Simulation summary

| formula | space group | case | functional | remark | result | lab value |
|---|---|---|---|---|---|---|
| Cs<sub>2</sub>Zn<sub>3</sub>RhF<sub>12</sub> | #166 | - | r²SCAN | - | E<sub>form</sub> -2.50 eV atom⁻¹ | - |
| orthorhombic tungsten hemicarbide | - | - | r²SCAN | - | cell parameter a 4.714 Å; unit-cell edge length b 6.098 Å; unit-cell edge length c 5.217 Å; calculated density 16.82 g/cm3; mean nearest-neighbor separation 2.105 Å; mean interatomic distance between carbon and its 6 nearest neighbouring atoms 2.115 Å | a = 4.719, b = 6.017, c = 5.181 Å (single crystal, single-crystal X-ray diffraction, on the paper's own axes); W2C (β): density = 17.34 g/cm³ (X-ray density) |
| BaP<sub>8</sub> | #2 | silicon-for-phosphorus substitution, atomic position 2i: 0.1, 0.73, 0.96 | HSE | further charges may be stable | (-/+) CTL above the VBM 0.46 eV; (-/+) CTL below the CBM 0.99 eV | - |
| C<sub>12</sub>H<sub>8</sub>N<sub>2</sub>O<sub>6</sub>U | #9 | (010) surface plane, top layer half a plane of O, then H (out of C<sub>2</sub>OH), half a plane of C, H, C<sub>2</sub>O (out of C<sub>2</sub>OH), half a plane of O and C, from the bulk band edges | r2SCAN+rVV10 | - | surface electron affinity 4.93 eV | - |
| zinc metavanadate | #136 | (110) surface plane | r2SCAN+rVV10 | - | γ<sub>surf</sub> 0.70 J/m² | - |
| LiAgB2S4 | I-4 | - | HSE | - | calculated lowest direct band-gap energy E<sub>dir</sub> 3.471 eV; hole effective mass (harmonic mean over directions) 1.020 m_0 | - |
| SrZnAsF | P4/nmm | As on F's site | r2SCAN with HSE06 band edges | - | zero-phonon transition energy for electron capture by the q = +1 defect 0.93 eV; structural relaxation energy after a defect of charge +1 captures an electron 0.38 eV; mean phonon energy ħω for electron capture at q = +1 20 meV; lower bound on the Huang–Rhys factor S for electron capture in charge state +1 19.3; classical energy barrier to non-radiative electron capture by the defect in charge state +1 0.19 eV; emission peak energy for radiative electron capture in charge state +1 0.54 eV | - |
| Ba<sub>2</sub>HgO<sub>2</sub>Cl<sub>2</sub> | #12 | - | HSE | - | calculated direct gap E<sub>g</sub>^dir 5.53 eV | - |
| VInAsF<sub>6</sub> | #143 | using the VInSbF<sub>6</sub> cell parameters | GGA-PBEsol | without LO-TO splitting | highest Γ-point phonon frequency 484 cm^-1 | - |
| Mn<sub>5</sub>PtAs<sub>2</sub> | #38 | - | r2SCAN+rVV10 | - | calculated density 8.27 g/cm3; energy relative to competing phases 59 meV/atom; cohesive energy 4.11 eV atom⁻¹; N(E<sub>F</sub>) 0.41 per eV per atom | - |
| SrY2O4 | Pnma | electrons | HSE06 with spin–orbit coupling | - | Seebeck coefficient α for a doping density of 1e+18/cm³ at 600 K -560 uV/K; Seebeck coefficient α for a doping density of 1e+19/cm³ at 600 K -363 uV/K; Seebeck coefficient α for a doping density of 1e+20/cm³ at 600 K -177 uV/K; Seebeck coefficient α for a doping density of 1e+21/cm³ at 600 K -45 uV/K | - |
| Sr3LaScN4 (strontium lanthanum scandium nitride) | P2_1/c | - | r²SCAN | - | energy relative to competing phases 52 meV/atom; cohesive energy 4.76 eV atom⁻¹ | - |
| InRhO<sub>3</sub> perovskite | - | - | r2SCAN with spin–orbit coupling | The undoped crystal's own electrons and holes change the coefficient by 10 μV/K or more up to 10¹⁹ per cm³ at 900 K, and the second set's often at heavier doping and lower temperature too. Those values, of which some even have their sign reversed, hang on the gap, and on giving electrons and holes the same relaxation time. r2SCAN usually makes a gap too narrow. HSE06 gives these bands a gap of 2.17 eV | undoped Seebeck coefficient α at 600 K (scattering rate ∝ DOS) -728 uV/K; undoped Seebeck coefficient α at 900 K (scattering rate ∝ DOS) -471 uV/K | - |
| 21R-carborundum | #160 | lithium in an interstitial position, at the chemical potential limit most favorable to the defect | r2SCAN with HSE06 band edges | - | formation energy at the VBM for charge state +1 -0.12 eV; formation energy at the VBM for charge state 0 2.54 eV | - |
| TcFe3Si8 | P4/mmm | - | r²SCAN | the magnetic order is undecided | maximum local magnetic moment 0.76 μB; J<sub>s</sub> 0.00 T; magnitude of the spin polarization at the Fermi level 0.00 %; ferromagnetic stabilization energy relative to the lowest competing magnetic order -12 meV per magnetic atom | - |
| Sn-terminated calcium stannate (010)–rhodium (001) interface | - | - | r2SCAN+rVV10 | - | separation between the metal and substrate slabs 1.96 Å | - |